Simulation summary

[r2SCAN+U] LiVO3 (lithium vanadium oxide) (C2/m, no. 12), no spin: volume = 12 Å³/atom
[optB88-vdW] cristobalite-type BPO4 (I-4, no. 82), +1.5% biaxial strain in the (100) plane: volume = 11 Å³/atom [experiment: unstrained BPO4 (I-4): volume 10.38 Å³/atom (diffraction)]
[r²SCAN] Rb3CrN3 (rubidium chromium nitride) (C2/m, no. 12): volume = 21 Å³/atom
[r2SCAN+D4] BNH2 (P3m1, no. 156): volume = 6 Å³/atom [experiment: BNH2 (P43212): volume 10.14 Å³/atom (diffraction)]
[r²SCAN] LaCo2Ge2 (lanthanum cobalt germanide) (I4/mmm, no. 139): volume = 17 Å³/atom
[r²SCAN] KNOF2 (Pnma, no. 62): volume = 16 Å³/atom
[r2SCAN+U] Cs2MnF5 (cesium manganese fluoride) (I4mm, no. 107): volume = 22 Å³/atom
[PBE] VB4 (vanadium boride) (Immm, no. 71): volume = 8 Å³/atom
[r2SCAN+rVV10] Si4B2O11 (C2, no. 5): volume = 13 Å³/atom
[r2SCAN+rVV10] Na2BaO2 (P-3m1): volume = 17 Å³/atom
[PBEsol] Li3As (lithium arsenide) (P6_3/mmc, no. 194), +1% uniaxial strain along [0001]: volume = 16 Å³/atom [experiment: unstrained Li3As (P63/mmc): volume 16.27 Å³/atom (diffraction)]
[r²SCAN] Sr-Tl-In compound SrTl2In (P4/mmm, no. 123): volume = 30 Å³/atom
[r²SCAN] Ni3Pd3Ge2As (P-62m, no. 189): volume = 13 Å³/atom
[PBEsol] CsCl-type MgRh (Pm-3m, no. 221): volume = 15 Å³/atom [experiment: volume 14.88 Å³/atom (diffraction)]
[r²SCAN] CsBS2 (P-6m2, no. 187): volume = 34 Å³/atom
[r²SCAN] Rh2BeGe (Fm-3m): volume = 12 Å³/atom